ordered MgSi0.5Ge0.5P0.5As1.5 [P1]; hybrid DFT (HSE06); calculated bandgap energy 1.95 eV
Ni3Si [Pm-3m], +2% uniaxial strain along [110]; hybrid DFT (HSE06); calculated bandgap energy 0.00 eV; vs expt.: unstrained Ni3Si (Pm-3m): band gap = 0 eV (metallic, no gap)
Ge3 Pb1 Te4 [R3m], under 3 GPa pressure; hybrid DFT (HSE06); calculated bandgap energy 0.68 eV
Cs6 H4 S1 [Cmcm]; hybrid DFT (HSE06); calculated bandgap energy 3.35 eV
Co4 Ir3 [R3m]; PBEsol+DMFT; calculated bandgap energy 0.00 eV
Ba2 Mg1 N6 Re2 [R-3m]; hybrid DFT (HSE06); calculated bandgap energy 2.55 eV
MgY2Se4 [I-4], on the lattice of MgIn2Se4; hybrid DFT (HSE06); calculated bandgap energy 3.14 eV
rutile-type ZrO2; hybrid DFT (HSE06); calculated bandgap energy 5.21 eV; vs expt.: ZrO2 (P21/c): band gap = 5.5 eV
Ag2 Al1 Y3 [P4/mmm]; hybrid DFT (HSE06); calculated bandgap energy 0.00 eV
H2 Pr2 S1 Se1 [P-3m1]; hybrid DFT (HSE06) (remark: 4f levels left out); calculated bandgap energy 2.78 eV
Cs2 Pr1 Se4 Sm1 [P2/m]; hybrid DFT (HSE06) (remark: 4f levels left out); calculated bandgap energy 2.55 eV
Lu1 Po2 Tl1 (11-20) [R-3m], 8.8 Å thick film; hybrid DFT (HSE06); calculated bandgap energy 1.61 eV
F4 Hg2 Pu1 [C2/m]; hybrid DFT (HSE06); calculated bandgap energy 0.00 eV
weberite-type La3TaO7 [Cmcm]; hybrid DFT (HSE06); calculated bandgap energy 5.03 eV; vs expt.: band gap = 4.6 eV (orthorhombic weberite)
Ga2O3 [Pnma], on the lattice of Sc2O3; DFT (r2SCAN); calculated bandgap energy 1.49 eV; vs expt.: unstrained Ga2O3 (monoclinic, C2/m): band gap = 4.9 eV
H4 S3 Sr1 [Pmc21]; hybrid DFT (HSE06); calculated bandgap energy 4.96 eV